Computed values

compound & symmetry & case & method & result & experiment \\
\hline
Ba$_2$SiTe$_2$S$_2$ & P2$_1$/m & - & r²SCAN+rVV10 & isochoric heat capacity C$_V$ at T = 50 K 74.9 J/(mol K); isochoric heat capacity C$_V$ at T = 100 K 118.3 J/(mol K); isochoric heat capacity C$_V$ at T = 200 K 149.8 J/(mol K); isochoric heat capacity C$_V$ at T = 298 K 161.7 J/(mol K); isochoric heat capacity C$_V$ at T = 600 K 170.8 J/(mol K); isochoric heat capacity C$_V$ at T = 1000 K 172.9 J/(mol K) & - \\
dimanganese phosphide (Mn2P) & I4/mcm & - & PBEsol+DMFT & γ 15.213 mJ/(mol K²) & Mn2P (P-62m): Sommerfeld coefficient = 23.7 mJ/(mol K²) (by adiabatic calorimetry) \\
Zr$_4$Ni$_3$Pt & Pmm2 & - & r2SCAN & energy above the ground-state hull 14 meV/atom; cohesive energy of the solid 5.93 eV/atom; Fermi-level density of states 0.48 per eV per atom; γ$_{band}$ 9.04 mJ/(mol K²); theoretical density 8.84 g/cm3; formation enthalpy with spin-orbit coupling -0.630 eV/atom & - \\
Mg$_6$MnS$_8$ & Fm-3m & - & r2SCAN & isochoric heat capacity C$_V$ at T = 50 K 42 J/(mol K); isochoric heat capacity C$_V$ at T = 100 K 165 J/(mol K); isochoric heat capacity C$_V$ at T = 200 K 294 J/(mol K); isochoric heat capacity C$_V$ at T = 298 K 334 J/(mol K); isochoric heat capacity C$_V$ at T = 600 K 363 J/(mol K); isochoric heat capacity C$_V$ at T = 1000 K 370 J/(mol K) & - \\
PmPd$_4$Hg & F-43m & - & r²SCAN, quasi-harmonic to first order, at constant pressure, with the electrons' part, if any & constant-pressure heat capacity C$_p$ at 300 K computed with the r2SCAN functional 150.6 J/(mol K) & - \\
Mg$_3$Al$_2$Se$_6$ & R3 & - & r²SCAN+rVV10 & isochoric heat capacity C$_V$ at T = 50 K 80 J/(mol K); isochoric heat capacity C$_V$ at T = 100 K 152 J/(mol K); isochoric heat capacity C$_V$ at T = 200 K 224 J/(mol K); isochoric heat capacity C$_V$ at T = 298 K 249 J/(mol K); isochoric heat capacity C$_V$ at T = 600 K 267 J/(mol K); isochoric heat capacity C$_V$ at T = 1000 K 272 J/(mol K) & - \\
Au$_2$NiSn & P4/mmm & - & PBEsol+DMFT & γ 8.704 mJ/(mol K²) & - \\
Ba$_{12}$Au$_5$In & Immm & - & r2SCAN & energy above the ground-state hull 24 meV/atom; cohesive energy of the solid 2.96 eV/atom; Fermi-level density of states 0.72 per eV per atom; γ$_{band}$ 30.4 mJ/(mol K²); theoretical density 6.05 g/cm3; formation enthalpy with spin-orbit coupling -0.519 eV/atom & - \\
Na2UBr6 & P-3m1 & - & r²SCAN+U & S$_{vib}$ at 50 K 96.3 J/(mol K); S$_{vib}$ at 100 K 205.2 J/(mol K); S$_{vib}$ at 200 K 343.8 J/(mol K); S$_{vib}$ at 298 K 430.2 J/(mol K); S$_{vib}$ at 600 K 585.0 J/(mol K); S$_{vib}$ at 1000 K 699.3 J/(mol K) & - \\
Cu$_3$TaTeSe$_2$S & Cm & - & r2SCAN & isochoric heat capacity C$_V$ at T = 50 K 68.0 J/(mol K); isochoric heat capacity C$_V$ at T = 100 K 132.0 J/(mol K); isochoric heat capacity C$_V$ at T = 200 K 176.0 J/(mol K); isochoric heat capacity C$_V$ at T = 298 K 188.0 J/(mol K); isochoric heat capacity C$_V$ at T = 600 K 196.8 J/(mol K); isochoric heat capacity C$_V$ at T = 1000 K 198.4 J/(mol K) & - \\
Ba$_9$Sr$_2$Ca & P4/mmm & - & r2SCAN & energy above the ground-state hull 13 meV/atom; cohesive energy of the solid 2.01 eV/atom; Fermi-level density of states 0.85 per eV per atom; γ$_{band}$ 24.1 mJ/(mol K²); theoretical density 3.17 g/cm3 & - \\
NbCo2 & P63/mmc & -3% biaxial strain in the (10-10) plane & PBEsol+DMFT & γ 18.048 mJ/(mol K²) & unstrained NbCo2 (MgCu2 type, Fd-3m): Sommerfeld coefficient = 18.9 mJ/(mol K²) \\
NiRuP$_4$ & P2/m & - & r2SCAN & energy above the ground-state hull 65 meV/atom; cohesive energy of the solid 4.58 eV/atom; Fermi-level density of states 0.31 per eV per atom; γ$_{band}$ 4.38 mJ/(mol K²); theoretical density 5.49 g/cm3 & - \\
SrNiGe$_2$ & Cmcm & - & r2SCAN & isochoric heat capacity C$_V$ at T = 50 K 32.8 J/(mol K); isochoric heat capacity C$_V$ at T = 100 K 69.2 J/(mol K); isochoric heat capacity C$_V$ at T = 200 K 90.4 J/(mol K); isochoric heat capacity C$_V$ at T = 298 K 95.2 J/(mol K); isochoric heat capacity C$_V$ at T = 600 K 98.8 J/(mol K); isochoric heat capacity C$_V$ at T = 1000 K 99.2 J/(mol K) & - \\
MnP-type iron arsenide (FeAs) & - & - & r2SCAN & energy above the ground-state hull 0.0 meV/atom; cohesive energy of the solid 3.87 eV/atom; Fermi-level density of states 0.07 per eV per atom; γ$_{band}$ 0.36 mJ/(mol K²); theoretical density 7.75 g/cm3 & density = 7.83 g/cm³ (298 K) \\
NbPd$_2$Pt & P4/mmm & - & PBEsol+DMFT & γ 16.220 mJ/(mol K²) & - \\